We ran r²SCAN on Sm2Cr2C3 (C2/m, #12) and found that its volume per atom is 14 Å^3/atom.
When Ti4GaC2Bi (P-6m2, #187) is calculated with r²SCAN, the volume per atom is 15 Å^3/atom.
When Mg3SnTe4 (I-42m, #121) is calculated with r²SCAN, the volume per atom is 37 Å^3/atom.
We ran r²SCAN on Ag2InGaSeTe3 (P1) (P1 order with 67% unlike pairs) and found that its volume per atom is 31 Å^3/atom.
We ran MACE-MPA-0 (machine-learned potential) on In2PBi (I-42d, #122) and found that its volume per atom is 32 Å^3/atom.
When MgZnZr2Rh2 (Imma, #74) is calculated with r²SCAN, the volume per atom is 17 Å^3/atom.
When ordered FeSn0.5Ge0.5 (P6mm, #183) is calculated with r²SCAN, the volume per atom is 17 Å^3/atom.
In experiments on unstrained ZrTe (P-6m2), the volume is 23.63 Å³/atom (diffraction). We ran LAK on WC-type ZrTe (uniaxial strain ε = +0.75% along [11-20]) and found that its volume per atom is 25 Å^3/atom.